First-principles data

Ir-Rh-Pt compound IrRhPt2 (P3m1, #156)
functional: PBEsol
mean density of states in a window of roughly ±0.2 eV centred on EF: 1.431 states/eV per atom
average electron speed at the Fermi level: 3.490 10⁵ m/s
Voigt–Reuss–Hill shear modulus: 109.6 GPa
modulus of elasticity (Hill average): 293.8 GPa
elastic constant C11: 508.1 GPa
elastic constant C12: 218.9 GPa

Ti-Ta-Al compound TiTa2Al (P4/mmm, #123), on the lattice of TiW2Al
functional: PBEsol
mean density of states in a window of roughly ±0.2 eV centred on EF: 0.951 states/eV per atom
average electron speed at the Fermi level: 3.076 10⁵ m/s
orientationally averaged unscreened plasma frequency: 4.676 eV
bare in-plane plasma frequency ωp,ab: 4.423 eV
intraband plasma energy for polarisation parallel to the c axis: 5.144 eV
directionally averaged resistivity–mean free path product: 8.813 10⁻¹⁶ Ω m²

CrB-type nickel monoboride, -1.2% biaxial strain in the (100) plane
functional: AM05
mean density of states in a window of roughly ±0.2 eV centred on EF: 0.281 states/eV per atom
average electron speed at the Fermi level: 4.488 10⁵ m/s
strain energy per atom: 2.633 meV/atom
average in-plane stress (σxx + σyy)/2 (tensile > 0): -4.645 GPa

δ-Pd2Al3
functional: r2SCAN
mean density of states in a window of roughly ±0.2 eV centred on EF: 0.215 states/eV per atom
orientationally averaged unscreened plasma frequency: 5.942 eV
bare in-plane plasma frequency ωp,ab: 6.317 eV
intraband plasma energy for polarisation parallel to the c axis: 5.108 eV
directionally averaged resistivity–mean free path product: 14.44 10⁻¹⁶ Ω m²
ρλ figure of merit for basal-plane transport: 12.85 10⁻¹⁶ Ω m²

titanium monoaluminide (TiAl) (I41/amd, #141)
functional: PBEsol
mean density of states in a window of roughly ±0.2 eV centred on EF: 0.557 states/eV per atom
average electron speed at the Fermi level: 3.081 10⁵ m/s
orientationally averaged unscreened plasma frequency: 2.788 eV
bare in-plane plasma frequency ωp,ab: 2.634 eV
intraband plasma energy for polarisation parallel to the c axis: 3.072 eV
directionally averaged resistivity–mean free path product: 22.51 10⁻¹⁶ Ω m²

ZrVC2 (P4/mmm)
functional: PBE
mean density of states in a window of roughly ±0.2 eV centred on EF: 0.495 states/eV per atom
average electron speed at the Fermi level: 3.925 10⁵ m/s

WC-type vanadium(III) nitride
functional: RPBE+SOC
remark: doubtful
mean density of states in a window of roughly ±0.2 eV centred on EF: 0.158 states/eV per atom

ordered W0.5Mo0.5Ge0.5Si1.5 (P4mm, #99)
functional: r2SCAN
mean density of states in a window of roughly ±0.2 eV centred on EF: 0.075 states/eV per atom

Ti2Ag (I4/mmm), +3% biaxial strain in the (001) plane
functional: PBE
mean density of states in a window of roughly ±0.2 eV centred on EF: 0.555 states/eV per atom
average electron speed at the Fermi level: 3.686 10⁵ m/s
orientationally averaged unscreened plasma frequency: 3.612 eV
bare in-plane plasma frequency ωp,ab: 3.325 eV
intraband plasma energy for polarisation parallel to the c axis: 4.128 eV
directionally averaged resistivity–mean free path product: 15.99 10⁻¹⁶ Ω m²

Ni-Cu compound Ni2Cu3 (C2/m, #12)
functional: r2SCAN+rVV10
remark: doubtful
mean density of states in a window of roughly ±0.2 eV centred on EF: 0.686 states/eV per atom

α-titanium (P63/mmc, #194), -1.2% biaxial strain in the (0001) plane
functional: r2SCAN
mean density of states in a window of roughly ±0.2 eV centred on EF: 0.896 states/eV per atom
average electron speed at the Fermi level: 2.982 10⁵ m/s
orientationally averaged unscreened plasma frequency: 3.857 eV
bare in-plane plasma frequency ωp,ab: 3.738 eV
intraband plasma energy for polarisation parallel to the c axis: 4.084 eV
directionally averaged resistivity–mean free path product: 12.29 10⁻¹⁶ Ω m²
experimental value: unstrained Ti (P63/mmc): plasma energy 2.52 eV (Drude fit by eye to infrared optical constants)

TiTaCN (P4/mmm, #123)
functional: LDA
mean density of states in a window of roughly ±0.2 eV centred on EF: 0.350 states/eV per atom
average electron speed at the Fermi level: 7.796 10⁵ m/s
Voigt–Reuss–Hill shear modulus: 226.2 GPa
modulus of elasticity (Hill average): 555.0 GPa
elastic constant C11: 624.0 GPa
elastic constant C12: 251.4 GPa

Ti2NbRu3 (P4/mmm)
functional: PBE
mean density of states in a window of roughly ±0.2 eV centred on EF: 0.543 states/eV per atom

Zr-Cu-In compound ZrCu2In (Fm-3m, #225)
functional: MS2
mean density of states in a window of roughly ±0.2 eV centred on EF: 0.318 states/eV per atom
average electron speed at the Fermi level: 7.159 10⁵ m/s

dinickel silicide (Ni2Si) (I4/mmm, #139), on the lattice of Pt2Si
functional: LDA
mean density of states in a window of roughly ±0.2 eV centred on EF: 0.650 states/eV per atom
average electron speed at the Fermi level: 4.808 10⁵ m/s
maximum local spin moment: 0.000 μB

hafnium tantalum niobium carbide (HfTaNb2C4) (I-4m2, #119)
functional: PW91
mean density of states in a window of roughly ±0.2 eV centred on EF: 0.305 states/eV per atom